Experiment gives GaP (F-43m) a longitudinal speed of sound of 6.32 km/s (298 K), a transverse speed of sound of 3.75 km/s and a Debye temperature of 460 K (zincblende, 300 K). When 3C-gallium(III) phosphide is calculated with BLYP, the longitudinal wave velocity vl is 5.85 km/s, the S-wave velocity VS is 3.60 km/s and the Debye temperature (ΘD) is 420 K.
We ran HSE06 on the (100) face of LaBaS2F (P4/nmm) (4.2 Å thick film) and found that its VBM depth below vacuum is 6.0 eV.
We ran HSE06 on ordered Sr0.2Ca0.8O (C2/m) and found that its calculated Eg (direct) is 5.48 eV.
When Ga4AuNi3La2 (P-4m2) is calculated with r²SCAN, the D(EF) is 0.72 per eV per atom.
When In5PtY3 (P-62m) is calculated with r²SCAN, the calculated band gap in the presence of spin-orbit coupling is 0.00 eV.
When Bi3TeBr7 (P3m1) is calculated with r2SCAN+rVV10, the Bi 6s PDOS per atom integrated over occupied states is 2.0, the occupied Bi 6s band center relative to the valence band maximum is -9.75 eV, the Bi 6p PDOS per atom integrated over occupied states is 2.1, the Te 5s PDOS per atom integrated over occupied states is 1.9, the occupied Te 5s band center relative to the valence band maximum is -9.76 eV and the Te 5p PDOS per atom integrated over occupied states is 4.2.
Experiment gives (C12H10O4N2)Cl2 (C2) a volume of 11.06 Å³/atom (173 K, diffraction). We ran r2SCAN+rVV10 on (C12H10O4N2)Cl2 (C2) and found that its average volume per atom is 11 Å³/atom.
When F on S's site in Ca3SeS2 (P-3m1) is calculated with r2SCAN with HSE06 band edges, the ε(+1/0) − Ev is 3.06 eV and the Ec − ε(+1/0) is 0.05 eV.
When the (102) face of IrTe3 (Pnnm) is calculated with r2SCAN+rVV10, the surface energy γ is 0.7 J/m².
We ran r²SCAN on Ba2LaBiO6 (I4/m) and found that its m* of holes parallel to the (001) plane is 1.7 mₑ and its mh* along c is 2.2 mₑ.
When MgY2BaO5 (Pnma) is calculated with HSE06, the calculated bandgap is 5.0 eV.
We ran r2SCAN+rVV10 on BiBa2Te4 (C2/m) and found that its average volume per atom is 37 Å³/atom.
When Sn2HfS5Se (Cm) (uniaxial [001] strain of -1.5%) is calculated with r2SCAN+D3(BJ), the maximum distance from S to its first-shell neighbors is 2.624 Å and the average strain perpendicular to the loading direction is 0.414 %.
We ran HSE06 on CrNa5Br8 (Cmmm) and found that its largest unsigned sphere-projected magnetic moment among chromium sites is 2.96 μ_B.
We ran HSE06 on FeNd4OS6 (P6_3mc) and found that its electronic dielectric constant is 6.56, its optical index n is 2.56, its birefringence magnitude is 0.040, its reflectance R (hν < Eg) is 0.192 and its electronic polarizability volume is 39.4 Å³ per formula unit.
When VCu2NaSe4 (P-42m) (lattice fixed to that of AgCu2VSe4) is calculated with BLYP, the minimum optical phonon frequency ω_min at the Γ point (imaginary modes negative) is 42.86 cm-1.
We ran r2SCAN shifted to the HSE06 gap on MgLi6H8 (Fm-3m) and found that its static index of refraction (electronic only) is 1.83, its electronic dielectric constant is 3.35, its refractive index at a wavelength of 589 nm is 1.89, its reciprocal dispersive power is 20, its direct optical absorption onset E_onset at 1 μm⁻¹ is 4.73 eV and its calculated energy difference ΔE (absorption onset minus band gap) is 0.00 eV.
When ordered ScAl0.25Ga0.75 (Cm) (at 20 GPa) is calculated with HSE06, the density of electronic states g(E) within roughly 0.2 eV on either side of the Fermi level is 0.724 states/eV per atom.
We ran r²SCAN on AlVPt2 (P4/mmm) and found that its volume-normalized absorption cross section of a small nanosphere in water (400–700 nm) is 11 μm²/μm³ and its volume-normalized absorption cross section of a small nanosphere in water (700–1350 nm) is 4.6 μm²/μm³.
When VFr3Br6 (R-3c) is calculated with r2SCAN+U+rVV10, the formation energy per atom is -1.6 eV atom⁻¹.
We ran r²SCAN on PaBa2Tl3O6 (C2/m) and found that its hull distance is 68 meV atom⁻¹, its cohesive energy is 5.17 eV atom⁻¹, its density is 8.28 g/cm3 and its energy of formation including the spin-orbit interaction is -2.335 eV atom⁻¹.
We ran r2SCAN+rVV10 on Cs4TeClF (P2_1/m) and found that its shortest Cs–F distance is 2.70 Å, its shortest Cs–Cl distance is 3.41 Å and its shortest Cs–Te distance is 3.74 Å.
We ran PBEsol on ScSiGeTaO8 (I-4m2) and found that its polycrystalline shear modulus in the Voigt-Reuss-Hill approximation is 97.24 GPa, its Young's modulus (Voigt–Reuss–Hill average) is 254.3 GPa, its elastic constant C11 is 383.8 GPa, its elastic constant C12 is 89.47 GPa, its elastic constant C13 is 149.2 GPa and its elastic constant C33 is 464.6 GPa.
When Ag8Cu8Zn8Sn7WSe32 (I-4) is calculated with r2SCAN+rVV10, the average volume per atom is 24 Å³/atom.